r2SCAN+rVV10 predicts that RbAg2NbS4 (Pma2) has a volume of 29.2 Å³/atom. vdW-DF-cx gives InGaNSb (R3m, no. 160) a volume of 22.2 Å³/atom. As measured, unstrained CuAlO2 (R-3m) has a volume of 10.04 Å³/atom (diffraction). PBEsol+D3 gives 3R-copper(I) aluminate (ε_biax = +0.5% in the (0001) plane) a volume of 9.8 Å³/atom. PET-OMat-S (machine-learned potential) gives FeSeS (P21212, no. 18) (superlattice period 2 + 2) a volume of 15.2 Å³/atom. r2SCAN meta-GGA gives Hf5TaGa4 (P4/m) a volume of 18.6 Å³/atom. Experimentally, Ca2MgWO6 (P21/c) has a volume of 11.60 Å³/atom (293 K, diffraction). DFT-LDA gives Ca2MgWO6 (R3) a volume of 11.2 Å³/atom. In experiments on unstrained YB2 (P6/mmm), the volume is 12.12 Å³/atom (diffraction). r2SCAN meta-GGA gives AlB2-type yttrium diboride (P6/mmm, no. 191) (-1% [11-20] uniaxial strain) a volume of 12.1 Å³/atom. r2SCAN+rVV10 gives AgCuCl4 (P-1, no. 2) a volume of 22.7 Å³/atom. r2SCAN meta-GGA gives La6TeO12 (R-3, no. 148) a volume of 16.2 Å³/atom. r2SCAN+rVV10 predicts that BaCdTe2 (I4/mcm, no. 140) has a volume of 33.1 Å³/atom. MACE-MPA-0 (machine-learned potential) predicts that ZrVSiN (R3m) has a volume of 13.6 Å³/atom. GGA-PBEsol predicts that MgCNi3 (Pm-3m) (-1% biaxial strain in the (001) plane) has a volume of 10.6 Å³/atom. r2SCAN meta-GGA gives CaLa2PtGe2 (C2/m) a volume of 26.1 Å³/atom. r2SCAN meta-GGA gives InPaO4 (I41/amd, no. 141) a volume of 12.4 Å³/atom. r2SCAN meta-GGA gives ordered AlP0.5As0.5 (P3m1, no. 156) (ε_biax = -2.4% in the (11-20) plane) a volume of 21.1 Å³/atom. r2SCAN meta-GGA gives CaBi3 (Cmcm, no. 63) a volume of 32.0 Å³/atom.